Calculated properties

Q: What does optB86b-vdW give for Cr2GeC MAX phase (P6_3/mmc)?
A: The elastic constant C33 is 345 GPa, the elastic constant C44 is 103 GPa and the elastic constant C66 is 79.4 GPa.

Q: What does r2SCAN give for MgAg5Au4 (P-1)?
A: The root-mean-square Fermi velocity is 11.96 10⁵ m/s, the plasma frequency along a is 7.74 eV, the plasma frequency along b is 7.38 eV and the plasma frequency along c is 7.42 eV.

Q: What does SevenNet-l3i5 (machine-learned potential) give for Pb5Sn2Se2Te5 (R3m)?
A: The elastic constant C44 is 33.39 GPa, the Poisson's ratio (Hill average) is 0.276, the longitudinal speed of sound in a polycrystal is 3.030 km/s, the transverse speed of sound in a polycrystal is 1.686 km/s and the elastic Debye temperature is 174.1 K.

Task: estimate the r²SCAN+rVV10 result for K2SiP2 (Ibam).
Answer: elastic constant (C44) 4.7 GPa, elastic constant (C55) 14.9 GPa and elastic constant (C66) 11.9 GPa

When GaP (cubic, F-43m) is measured, the linear thermal expansion coefficient is 4.7 10⁻⁶/K (single crystal, 300 K). When GaP (zincblende, F-43m) is measured, the linear thermal expansion coefficient is 5.3 10⁻⁶/K (300 K).
Q: What does r2SCAN give for wurtzite GaP (P63mc)?
A: The thermal expansion at 300 K (a) is 5.3 ppm/K, the thermal expansion at 300 K (b) is 5.3 ppm/K and the thermal expansion at 300 K (c) is 5.3 ppm/K.

Task: estimate the HSE06 result for electrons in NdRh3C (Pm-3m).
Answer: highest power factor over relaxation time (300 K) 0.54 ×10¹⁰ W/(m K² s), highest power factor over relaxation time (600 K) 2.0 ×10¹⁰ W/(m K² s) and highest power factor over relaxation time (900 K) 3.9 ×10¹⁰ W/(m K² s)

Q: What does r²SCAN+rVV10 with HSE06 band edges give for the C-type holmium oxide (100)/monoclinic Zn3Mo2O9 (001) heterointerface (remark: 4f levels left out)?
A: The valence offset (film less substrate) is 0.44 eV and the conduction offset (film less substrate) is 1.57 eV.

Q: What does r²SCAN+rVV10 give for a random alloy of In0.378Al0.622Sb (F-43m)?
A: The mean nearest neighbour distances (In–Sb) is 2.81 Å and the mean nearest neighbour distances (Al–Sb) is 2.68 Å.

Task: estimate the r2SCAN result for AgAuZn4 (C2/m).
Answer: elastic constant (C44) 55.8 GPa, elastic constant (C55) 1.1 GPa, elastic constant (C66) 60.6 GPa, elastic constant (C15) 4.4 GPa, elastic constant (C25) -4.4 GPa and elastic constant (C35) -1.3 GPa

Q: What does r2SCAN give for HfZrGeO6 (P3m1)?
A: The mean electron mass is 1.25 electron masses.

Q: What does r2SCAN give for MnCu4Au (Cmmm)?
A: The sizes of spin moments (with spin-orbit coupling, Mn) is 4.06 μB.

Task: estimate the r2SCAN result for Ti2Mo2CN3 (P6_3/mmc).
Answer: energy of formation -1.13 eV per atom

Q: What does r2SCAN give for the (11-20) facet of Pb4SnS5 (R-3m) (4.2 Å thin film)?
A: The surface ionization energy is 4.81 eV.

Q: What does r²SCAN+U shifted to the HSE06 gap give for ZnCoO(PO4) (P-1)?
A: The refractive index at 589 nm (at 47° from b) is 1.87, the refractive index at 589 nm (at 34° from a) is 1.94 and the refractive index at 589 nm (along c) is 2.42.

In experiments on C4Cl4S3 (P-1) at ambient pressure, the volume is 21.18 Å³/atom (180 K, diffraction).
Q: What does SevenNet-l3i5+D3(BJ) (machine-learned potential) give for C4Cl4S3 (P-1) (at 3 gigapascals)?
A: The volume is 16.6 Å³ per atom.

Q: What does r2SCAN give for ZnH4C4O4 (C2/c)?
A: The elastic constant (C46) is 0.6 GPa.